Calculations on PtAu2Cu9 [P-3m1, No. 164] with EAM (force field) yield a lowest optical phonon at the zone centre (negative if imaginary) of 56.28 cm⁻¹.
With DFT (r2SCAN), we obtain for Zr2CuGe [P21/m, No. 11] a states at the Fermi level per eV per atom of its element (Zr 4d) of 1.16, a states at the Fermi level per eV per atom of its element (Cu 3d) of 0.19, a states at the Fermi level per eV per atom of its element (Ge 4s) of 0.012 and a states at the Fermi level per eV per atom of its element (Ge 4p) of 0.17.
With DFT (r2SCAN), we obtain for LaYCuAg [P4mm, No. 99] a field gradient Vzz (La) of -6.98 ×10²¹ V/m², a field gradient's asymmetry (La) of 0.00, a quadrupole coupling size (La) of 34.8 MHz, a highest NQR line (La) of 7.45 MHz, a field gradient Vzz (Y) of 2.87 ×10²¹ V/m² and a field gradient's asymmetry (Y) of 0.00.
With DFT (r2SCAN), we obtain for Pt3GeBi2 [Cmcm, No. 63] a colour CIELAB (L*) of 84, a colour CIELAB (a*) of 0.00, a colour CIELAB (b*) of 6 and a colour CIELAB (C*) of 6.
Calculations on Sn2Te2SeS [Pm] with DFT (r2SCAN) yield a formation energy of -0.24 eV per atom.
Calculations on CaAgAu2Al2 [P-3m1] with DFT (r2SCAN) yield a resistivity times mean free path along worst axis of 19.1 ×10⁻¹⁶ Ω m².
With r2SCAN+U, we obtain for Fe2Ti3W(PO4)6 [P1, No. 1] a distance to the next valence band of its spin of 0.21 eV and a distance to the valence top of the other spin of 2.49 eV.
With hybrid DFT (HSE06), we obtain for MgZn2O3 [P3m1, No. 156] (uniaxial strain ∥ [11-20]: +2.4%) a computed smallest direct gap of 2.764 eV. Experimentally, MgZn2O3 (alloy, P63mc) has a band gap of 3.99 eV (film, optical transmission).
With HISS, we obtain for MgRh2Bi4 [R-3m, No. 166] a density of states within about 0.2 eV of the Fermi level of 0.400 states/eV per atom.
With HSE06+SOC, we obtain for hole-type charge carriers in CoAs2 [Pnnm, No. 58] a Seebeck coefficient at 300 K (doping 1e+18 per cm³) of -2 μV/K, a Seebeck coefficient at 300 K (doping 1e+19 per cm³) of -2 μV/K, a Seebeck coefficient at 300 K (doping 1e+20 per cm³) of -2 μV/K and a Seebeck coefficient at 300 K (doping 1e+21 per cm³) of 1 μV/K.
With DFT (r2SCAN), we obtain for LaAlSe2 [Pm, No. 6] (temperature: 300 K) a lattice thermal conductivity (a) of 5.0 W/(m K), a lattice thermal conductivity (b) of 6.9 W/(m K) and a lattice thermal conductivity (c) of 5.7 W/(m K).
With HSE06+SOC, we obtain for CB electrons in NaCuSe [P4/nmm, No. 129] a Seebeck coefficient at 900 K (doping 1e+18 per cm³) of -398 μV/K, a Seebeck coefficient at 900 K (doping 1e+19 per cm³) of -210 μV/K and a Seebeck coefficient at 900 K (doping 1e+20 per cm³) of -74 μV/K.
Calculations on monoclinic CuNbO3(111) with a hexagonal BN(0001) overlayer with r2SCAN+rVV10 with HSE06 band edges yield a valence offset (film less substrate) of 0.0270 eV and a conduction offset (film less substrate) of 3.30 eV.
With DFT (r2SCAN), we obtain for SrNb4O6 [P4/mmm, No. 123] a unscreened plasma energy of free electrons of 3.38 eV, a least unscreened plasma energy over polarisations of 3.11 eV, a lowest plasmon of 13.35 eV, a sunlight absorbed by an opaque piece of 59 %, a daylight through a 10 nm film of 36 % and a width of hyperbolic range of 0.00 eV.
Calculations on BaInF5 [Pmc21, No. 26] with DFT (r2SCAN) yield an energy above hull of 32 meV/atom, a cohesive energy of 4.68 eV/atom and a density of 5.69 g/cm³.
With DFT (r2SCAN), we obtain for Hf5Al2C3 [R-3m] a rms displacement along one axis at 298 K (Hf) of 0.052 Å, a rms displacement along one axis at 298 K (Al) of 0.103 Å and a rms displacement along one axis at 298 K (C) of 0.061 Å.